Computed values

Experimentally, GaMo3 (Pm-3n) has a formation enthalpy of -66.4 kJ/mol (powder, high-temperature direct synthesis calorimetry). When A15 GaMo3 is calculated with r²SCAN, the E_f is -0.19 eV/atom.

When infinite-layer CaCuO2 is calculated with r²SCAN+U+rVV10, the E_f is -2.06 eV/atom.

Experiment gives CsBr (Pm-3m) a formation enthalpy of -406 kJ/mol (CsCl type). We ran HSE on CsCl-type cesium bromide (Pm-3m, cubic) and found that its E_f is -1.90 eV/atom.

We ran GAM on FeVP2O8F2 (P-1) and found that its E_f is -1.97 eV/atom.

We ran r²SCAN+rVV10 on Cl4GdH2Tm (P-6m2, hexagonal) and found that its E_f is -2.10 eV/atom.

When WNi5Cu3 (Amm2) is calculated with r²SCAN, the E_f is -0.01 eV/atom.

When MoReTc2 (P42/mmc, tetragonal) is calculated with r²SCAN, the E_f is 0.06 eV/atom.

When CaFeGe2Mn (I-4m2, tetragonal) is calculated with LAK (remark: doubtful: it includes the strain energy of another functional's geometry), the E_f is -0.23 eV/atom.

When GaHg2NaPo4 (I-42m, tetragonal) is calculated with r²SCAN+rVV10, the E_f is -0.22 eV/atom.

Experiment gives KH (Fm-3m) a formation enthalpy of -57.7 kJ/mol (powder, tabulated standard enthalpy of formation). When KH (Fm-3m) is calculated with r²SCAN+D4, the E_f is -0.32 eV/atom.

When Pb4S4SeZn (P1, triclinic) is calculated with PET-OMat-S (machine-learned potential), the E_f is -0.53 eV/atom.

When FLa2N (R-3m, rhombohedral) is calculated with r²SCAN, the E_f is -2.27 eV/atom.